Within r2SCANh, Bi1 O40 Rh1 Sn14 Ti4 [P1] is found to have a calculated band gap in the presence of spin-orbit coupling of 1.63 eV, a crystal density of 6.66 g/cm3 and a ΔE vs. competing phases of 38 meV per atom.

Cu2 Hf2 Pd3 [C2/m] was studied in r²SCAN, where its calculated band gap in the presence of spin-orbit coupling equals 0.00 eV.

Within r²SCAN, Ag1 Ca2 Rh4 Sb3 [P-4m2] is found to have a calculated band gap in the presence of spin-orbit coupling of 0.00 eV.

Cd13 Li2 Sn2 Te16 [P-42m] was studied in HSE06, where its calculated band gap in the presence of spin-orbit coupling equals 0.77 eV.

Within r²SCAN, Mg1 Pt5 Sb1 [P4/mmm] is found to have a calculated band gap in the presence of spin-orbit coupling of 0.00 eV.

Ni1 Sb2 Ti3 Zr3 [P-62m] was studied in r²SCAN, where its calculated band gap in the presence of spin-orbit coupling equals 0.00 eV.

Ba1 In1 Pd2 Sb1 [P4/nmm] was studied in r2SCAN+rVV10, where its calculated band gap in the presence of spin-orbit coupling equals 0.00 eV.

B4 Fe1 Ir2 Rh2 Y2 [Fmmm] was studied in r²SCAN, where its calculated band gap in the presence of spin-orbit coupling equals 0.00 eV.

A random mixed crystal of Ge<sub>0.976</sub>Zr<sub>0.024</sub>O<sub>2</sub> [P4<sub>2</sub>/mnm] was studied in HSE06, where its calculated band gap in the presence of spin-orbit coupling equals 3.74 eV and its calculated band-gap bowing equals 1.64 eV.

Within r²SCAN, Ac1 H9 Re1 [P6<sub>3</sub>/mmc] is found to have a calculated band gap in the presence of spin-orbit coupling of 0.00 eV.

Ac3 O8 Pm1 Rb4 [R-3m] was studied in HSE06 (remark: 4f levels left out), where its calculated band gap in the presence of spin-orbit coupling equals 4.01 eV.

Within r²SCAN, Nb1 Ta5 [Cmmm] is found to have a calculated band gap in the presence of spin-orbit coupling of 0.00 eV.

Al3 Ca2 Pt1 [R-3m] was studied in r²SCAN, where its calculated band gap in the presence of spin-orbit coupling equals 0.00 eV.

A random mixed crystal of AlNb<sub>0.25</sub>Ta<sub>0.75</sub>O<sub>4</sub> [C2/m] was studied in HSE06, where its calculated band gap in the presence of spin-orbit coupling equals 5.41 eV, its calculated smallest valence-to-conduction band separation at the same k-point equals 5.75 eV and its calculated band-gap bowing equals 1.07 eV.

When In3 Sn1 (I4/mmm) is measured, the band gap is 0 eV (a metal, no gap). Within r²SCAN, In3 Sn1 [C2/m] is found to have a calculated band gap in the presence of spin-orbit coupling of 0.00 eV.

C2 Pt1 Zr4 [Cmcm] was studied in r²SCAN, where its calculated band gap in the presence of spin-orbit coupling equals 0.00 eV.

When WB (I41/amd) is measured, the band gap is 0 eV (a metal, no gap). tetragonal tungsten monoboride was studied in r²SCAN, where its calculated band gap in the presence of spin-orbit coupling equals 0.00 eV.

ScHf2TaC4 [P2/m] was studied in r²SCAN, where its calculated band gap in the presence of spin-orbit coupling equals 0.00 eV.

Bi25 O40 V1 [C2] was studied in HSE06, where its calculated band gap in the presence of spin-orbit coupling equals 2.67 eV.

In the lab, PtTe2 (layered 1T, P-3m1) shows a band gap of 0.5 eV (monolayer, scanning tunneling spectroscopy). Within HSE06, PtTe<sub>2</sub> (platinum ditelluride) [Cmcm] is found to have a calculated band gap in the presence of spin-orbit coupling of 0.00 eV.

Within r²SCAN, Pd2 Sn4 Y3 [C2/m] is found to have a calculated band gap in the presence of spin-orbit coupling of 0.00 eV.

Ag5 Mg6 Pt1 [Cmmm] was studied in r²SCAN, where its calculated band gap in the presence of spin-orbit coupling equals 0.00 eV.

Ca1 Pd1 Pt1 Sr1 [Amm2] was studied in r²SCAN, where its calculated band gap in the presence of spin-orbit coupling equals 0.00 eV.

B1 Hf2 Pt2 Rh4 [I4/mmm] was studied in r²SCAN, where its calculated band gap in the presence of spin-orbit coupling equals 0.00 eV.